When monoclinic Pb2UO5 (C2/c) is calculated with r2SCAN shifted to the HSE06 gap, the photon energy at which the direct absorption coefficient reaches 1 μm⁻¹ is 3.65 eV, the calculated absorption threshold measured from the band-gap energy is 0.54 eV, the photon energy at which the direct absorption coefficient reaches 10 μm⁻¹ is 4.08 eV, the linear absorption coefficient (direct transitions, 589 nm) is 0.00 per μm and the ideal solar conversion efficiency of a 0.5 micron thick PV cell without phonon-assisted absorption is 1.5 %.

When trigonal Pb3Cl2Br4 (P-3m1) is calculated with HSE12s, the calculated minimum direct band gap is 3.598 eV and the 50th-percentile optical transition energy is 6.522 eV.

We ran DFT-HSE06 on Cs4PbU3O12 (Im-3m) and found that its calculated min. direct gap is 3.78 eV, its calculated E_g (with SOC) is 3.04 eV and its calculated direct band gap with SOC is 3.04 eV.

When monoclinic C3H6KNO5 (P21/c) is calculated with r2SCAN+rVV10, the V_zz(K) is 1.21 ×10²¹ V/m², the η_Q(K) is 0.66, the K quadrupolar coupling constant C_Q (absolute value) is 1.77 MHz, the highest NQR transition frequency for K is 0.945 MHz, the V_zz(N) is -11.3 ×10²¹ V/m² and the η_Q(N) is 0.93.

We ran DFT-r2SCAN on Li8ScO6 (R-3) and found that its J_s is 0.089 T and its P(E_F) is -95 %.

When Ba2Bi3 (Immm) (+2% biaxial strain in the (001) plane) is calculated with DFT-HSE06, the average volume per atom is 40.2 Å^3/atom. Measurements on unstrained Ba2Bi3 (Immm) find a volume of 38.43 Å³/atom (293 K, diffraction).

When rhombohedral Rb2Na(CO3)2 (R-3m) is calculated with DFT-r2SCAN, the Curie point T_c is 30 K.

When Cmcm ZrSi2(010) on Fm-3m SrO(100) is calculated with r2SCAN+rVV10, the shortest interatomic distance across the interface is 2.26 Å and the interface dipole potential is 2.72 eV.